DFT results

Al₄NbY (space group F4̄3m); r²SCAN-L; theoretical bandgap energy 0.00 eV
InCdAg₆ (space group P4/mmm); HSE06; theoretical bandgap energy 0.00 eV
HgAgLiSiS₄ (space group Pc); HSE06; theoretical bandgap energy 2.45 eV
wurtzite InP, +1.5% strain along the [11̄00] axis, no transverse cell relaxation; r²SCAN0; theoretical bandgap energy 2.34 eV; vs experimental value: InP (P63mc): band gap 1.42 eV (nanostructure, 300 K, photoluminescence)
TcRb₂I₆ (space group Fm3̄m); HSE06; theoretical bandgap energy 1.69 eV
La3Rh (space group Pnma); r2SCAN; theoretical bandgap energy 0.00 eV
CdCsAs (space group P4/nmm); r²SCANh; theoretical bandgap energy 0.96 eV
CrAgCaCl₆ (space group P3̄1c); HSE06; theoretical bandgap energy 3.25 eV